Computed values

Calculations on ordered Ba0.5Sr0.5Cu2V2O8 (space group I-42d) with hybrid DFT (HSE06) yield a calculated minimum direct band gap of 3.57 eV.

With DFT (r2SCAN), we obtain for double perovskite LiLa2IrO6 an average on-site IFC (Li) of 49 N/m, an average on-site IFC (La) of 158 N/m, an average on-site IFC (Ir) of 684 N/m and an average on-site IFC (O) of 172 N/m.

With r2SCAN+rVV10 with HSE06 band edges, we obtain for the Fm-3m CeO2 (111)/P-3m1 BaMg2P2 (0001) heterojunction a valence-band offset (CeO2 minus BaMg2P2) of -2.54 eV and a conduction-band offset (CeO2 minus BaMg2P2) of -0.818 eV.

With DFT (r2SCAN), we obtain for LaIrCuGa2 (space group P4/nmm) a mean Bader effective charge QB of La of 1.59 e, a mean Bader effective charge QB of Ir of -1.04 e, a mean Bader effective charge QB of Cu of -0.62 e and a mean Bader effective charge QB of Ga of 0.04 e.

With r2SCAN+rVV10, we obtain for Tl2YNpCl8 (space group P2/m) an effective mass of electrons of 27.00 m₀.

Calculations on a H interstitial defect in Cd2B2O5 (space group P-1) with r2SCAN with HSE06 band edges yield a trap level Et − Ev (-/+) of 3.78 eV and a trap depth Ec − Et (-/+) of 0.58 eV.

Calculations on the (230) face of wurtz-stannite Cu2ZnSiS4 (outermost layer half a layer of Cu2ZnSiS4, subsurface Cu2ZnSiS4) with DFT (r2SCAN) yield a surface energy per unit area of 0.49 J m⁻².

With DFT (r2SCAN), we obtain for ScMnC (space group C2/m) a plasma energy ħω_p of 2.99 eV, a root-mean-square Fermi velocity of 3.03 ×10⁵ m/s, a ρλ of 17.7 ×10⁻¹⁶ Ω m², a minimum plasma frequency of 1.39 eV, a maximum plasma energy ħω_p of 4.40 eV and a ρλ product along the best axis of 9.01 ×10⁻¹⁶ Ω m².

With SevenNet-l3i5 (machine-learned potential), we obtain for TiO (space group P-62m) a V/N of 10.5 A^3/atom. Measurements on TiO (Fm-3m) find a volume of 9.89 Å³/atom (diffraction).

Calculations on BaAl2HfO6 (space group C2/c) with DFT (r2SCAN) yield a density ρ of 5.78 g/cc, a formation energy with respect to competing phases of 37 meV/atom and an E_coh per atom of 6.72 eV/atom.

Calculations on Zr4AuIn3 (space group P4/mmm) with DFT (r2SCAN) yield a density of states within about 0.2 eV of the Fermi energy of 0.595 states/eV per atom.

Calculations on Ti2Zn3Al3 (space group Pmmm) with r2SCAN with the coupling to phonons yield a Sommerfeld constant from r2SCAN with any spin-orbit coupling correction included of 7.95 mJ/(mol K²).